tetragonal lead scandium niobate (Pb2ScNbO6) (P4/mmm); HSE06; calculated smallest valence-to-conduction band gap at the same k-point: 2.462 eV; vs observed: Pb2ScNbO6 (alloy, Pm-3m): band gap = 3.2 eV (optical absorption edge)